Computed values

crystal; space group; case; experimental value; theory; remark; result
YTa2Si2; I4/mmm; -; -; DFT (r2SCAN); -; "small-sphere absorption in water over the 400–700 nm range 12 μm²/μm³; small-sphere absorption in water over the 700–1350 nm range 5.0 μm²/μm³"
Ba5Yb8Zn4O21; I4/m; -; -; DFT (r2SCAN); -; "Ba 5p electron count per atom (filled states) 5.8; occupied Ba 5p band center relative to the valence band maximum -11.25 eV; Yb 5d electron count per atom (filled states) 1.3; occupied Yb 5d band center relative to the valence band maximum -3.13 eV; Yb 4f electron count per atom (filled states) 13.1; occupied Yb 4f band center relative to the valence band maximum -1.51 eV"
Na3AgSn2O6; C2/m; -; -; DFT (r2SCAN); -; "computed min. direct gap 1.27 eV; computed SOC-corrected band gap 1.25 eV"
Mg4P6ON12; I-43m; electron carriers; -; r²SCAN with spin–orbit coupling; -; "Seebeck coefficient S at T = 300 K and doping concentration 1e+18 cm⁻³ -430 μV K⁻¹; Seebeck coefficient S at T = 300 K and doping concentration 1e+19 cm⁻³ -238 μV K⁻¹; Seebeck coefficient S at T = 300 K and doping concentration 1e+20 cm⁻³ -83 μV K⁻¹; Seebeck coefficient S at T = 300 K and doping concentration 1e+21 cm⁻³ -24 μV K⁻¹"
crystalline NbZrN2/a-HfSiO4, interfacial oxygen 4.5 nm⁻²; -; -; -; DFT (r2SCAN); a learned potential made the glass; Φ_m of the separated electrode 5.042 eV
hexagonal close-packed nickel(0001); -; top layer Ni, then Ni; -; DFT (r2SCAN); -; atom-projected moment m of the Ni atoms closest to the surface 0.87 μB
LiPtBe4; F-43m; -; -; DFT (r2SCAN); -; E_form -0.5 eV per atom
TmTe2; P4/nmm; -; -; r²SCAN+rVV10; -; "imaginary part of the dielectric constant due to interband transitions at 0.5 eV 4.6; imaginary part of the dielectric constant due to interband transitions at 0.75 eV 1.5; imaginary part of the dielectric constant due to interband transitions at 1 eV 1.1; imaginary part of the dielectric constant due to interband transitions at 1.25 eV 1.8; imaginary part of the dielectric constant due to interband transitions at 1.5 eV 2.6; imaginary part of the dielectric constant due to interband transitions at 2 eV 3.8"
MoNi8; I4/mmm; (301) surface, slab: large; -; RPBE; -; RPBE-calculated oxygen adsorption energy ΔE_O* -0.596 eV
Mg2ZnAs2; P3m1; (0001) surface, ending in half a plane of Mg over As; -; DFT (r2SCAN); -; "surface energy γ̄ (mean of top and bottom surfaces) 0.69 J/m^2; isotropic part of the mean tensile surface stress -1.7 N/m"
crystalline Ti3NbN4 on amorphous HfSiO4 with 4.5 O/nm² between them; -; -; -; DFT (r2SCAN); a learned potential made the glass; Φ_m of the separated electrode 5.861 eV
LuZn12; I4/mmm; -; -; DFT (r2SCAN); -; "EFG V_zz (Lu) 1.30 ×10²¹ V/m²; EFG asymmetry parameter η at the Lu site 0.00; Lu NQCC (absolute value) 110 MHz; highest nuclear quadrupole resonance frequency of lutetium 23.5 MHz"
rhombohedral NdOF; R-3m; -; volume 14.74 Å³/atom (diffraction); DFT (r2SCAN); -; V/N 15 Å^3/atom
C4H8Br2CdN8; P2_1/c; -; -; r²SCAN+rVV10 shifted to the HSE06 gap; -; "refractive index extrapolated to infinite wavelength 1.80; clamped-ion dielectric permittivity ε(∞) 3.24; refractive index at a wavelength of 589 nm 1.84; long-wavelength birefringence 0.363; Δn at 589 nm 0.396; V_d 29"
TaO; R-3m; at 8 GPa; -; DFT (PBEsol); -; lowest optical phonon frequency at Γ (imaginary shown as negative) 205.9 cm^-1
B6Sb; R-3m; -; -; DFT (r2SCAN); -; "stiffness coefficient c11 398 GPa; stiffness coefficient c12 105 GPa; stiffness coefficient c13 48.3 GPa; stiffness coefficient c33 325 GPa; stiffness coefficient c44 141 GPa; stiffness coefficient c14 -4.7 GPa"
K2LiCu3F12; C2; -; -; DFT (r2SCAN); -; net spin moment 0.0 Bohr magnetons per atom
FePd6Au5; Cmmm; -; -; DFT (r2SCAN); -; net spin moment 0.4 Bohr magnetons per atom
BeMn3O6; R3; -; -; TPSS; -; net spin moment 0.1 Bohr magnetons per atom
LaNiCuZn2; Imm2; -; -; DFT (r2SCAN); -; "bare Drude plasma energy 4.98 eV; smallest principal Drude plasma energy ħω_p 3.52 eV; lowest plasmon energy ħω_pl 12.41 eV; localized surface plasmon resonance quality factor −ε_1/ε_2 at 633 nm 0.67; α_s (opaque sample) 29 %; visible light transmittance of a 10 nm film 27 %"
chrysoberyl-type beryllium chromite(111); -; -; -; r²SCAN+U; may be polar; γ_surf 2.1 J/m^2
Tb3OsO7; Cmcm; -; -; DFT (r2SCAN); -; "bulk/shear modulus ratio 1.77; longitudinal sound velocity 5.50 km s⁻¹; sound velocity v_T (shear mode) 3.12 km s⁻¹; v_m 3.47 km s⁻¹; θ_Debye 441 K; κ_ph,min 1.2 W m⁻¹ K⁻¹"
K3TlU2Se6; C2/m; -; -; r²SCAN+rVV10; -; "K 3p electron count per atom (filled states) 6.0; occupied K 3p band center relative to the valence band maximum -13.96 eV; Tl 6s electron count per atom (filled states) 1.9; occupied Tl 6s band center relative to the valence band maximum -4.19 eV; Tl 6p electron count per atom (filled states) 1.1; U 6d electron count per atom (filled states) 2.3"
dinickel boride (101) grown on platinum manganese (001), fit 3; -; -; -; r²SCAN+rVV10; -; shortest interatomic distance across the interface 2.26 Å